First-principles data

We ran r2SCAN on CdCr4Se8 [F-43m] and found that its atomic volume is 22 Å3/atom. We ran r2SCAN+rVV10 on CaSe3Si [P2_1/c] and found that its atomic volume is 28 Å3/atom. We ran HSE06 on HfSe3Sr [Amm2] and found that its atomic volume is 28 Å3/atom. We ran optPBE-vdW on SSb4Se [P-3m1] and found that its atomic volume is 29 Å3/atom. We ran r2SCAN+rVV10 on BrIPb [P2_1/m] (+2% equibiaxial strain in (100)) and found that its atomic volume is 40 Å3/atom. When Cd3BeSeTe3 [R3m] is calculated with r2SCAN+D3(BJ), the atomic volume is 30 Å3/atom. We ran HSE06 on NiPb4 [Fmmm] and found that its atomic volume is 27 Å3/atom. We ran r2SCAN+rVV10 on PtSc2Sn [P2_1/m] and found that its atomic volume is 21 Å3/atom. When MgNb2O4 [Pnnm] is calculated with PBEsol, the atomic volume is 11 Å3/atom. We ran PET-MAD-S 1.6+D3(BJ) (machine-learned potential) on MgZn6Te7 [R3m] and found that its atomic volume is 29 Å3/atom. We ran r2SCAN+U on Fe2MnNaO12P3 [C2/c] and found that its atomic volume is 12 Å3/atom. We ran HSE06 on C2Ge2Mn3Mo [P3m1] (remark: doubtful: the cell isn't fully relaxed) and found that its atomic volume is 13 Å3/atom. When MnMoP [Pnma] is calculated with r2SCAN, the atomic volume is 13 Å3/atom. We ran HSE06 on CaNi2O4 [Pbcm] and found that its atomic volume is 10 Å3/atom. We ran r2SCAN+rVV10 on ZrRu2O7 [Cmmm] and found that its atomic volume is 12 Å3/atom. We ran r2SCAN on Si2Ta2TiZr [I4mm] and found that its atomic volume is 17 Å3/atom. When CuKNa4O2Se [P4/mmm] is calculated with LDA, the atomic volume is 20 Å3/atom. We ran r2SCAN+rVV10 on Li3NpPb2Se6 [C2/m] and found that its atomic volume is 24 Å3/atom. We ran PET-OMat-S (machine-learned potential) on GeZr2 [I4/mcm] and found that its atomic volume is 20 Å3/atom. When S3Zr [P2_1/m] (+3% uniaxial deformation along [010]) is calculated with rVV10, the atomic volume is 22 Å3/atom. We ran MACE-MPA-0 (machine-learned potential) on AlAuCaMg [C2/m] and found that its atomic volume is 22 Å3/atom. When Se5S3 [P1] (at 6 GPa) is calculated with r2SCAN+D3(BJ), the atomic volume is 22 Å3/atom. We ran TPSS on AgPdY2 [Fm-3m] and found that its atomic volume is 22 Å3/atom. When Ni5Ta [P-62m] (-3% uniaxial deformation along [0001]) is calculated with MACE-MPA-0 (machine-learned potential), the atomic volume is 12 Å3/atom. We ran r2SCAN on MgRh2Zn8 [C2/m] and found that its atomic volume is 15 Å3/atom. When Sc4SeS3Cl4 [Fmm2] is calculated with r2SCAN+rVV10, the atomic volume is 23 Å3/atom. We ran HSE06 on Br2I2InKRb2 [P2/m] and found that its atomic volume is 44 Å3/atom. We ran optB86b-vdW on Ga2SiTe [I-42d] and found that its atomic volume is 26 Å3/atom. When Li2ZnSnSe4 [Pc] is calculated with r2SCAN, the atomic volume is 25 Å3/atom. In experiments on it, the volume is 24.45 Å³/atom (296 K, diffraction). When CaGe2Tc2 [I4/mmm] is calculated with r2SCAN, the atomic volume is 18 Å3/atom. When RhSiZr4 [Cmmm] is calculated with r2SCAN, the atomic volume is 20 Å3/atom. When β-B4LaO12Sc3 [R32] is calculated with r2SCAN, the atomic volume is 11 Å3/atom. Experiment gives B4LaO12Sc3 (Cc) a volume of 11.10 Å³/atom (diffraction).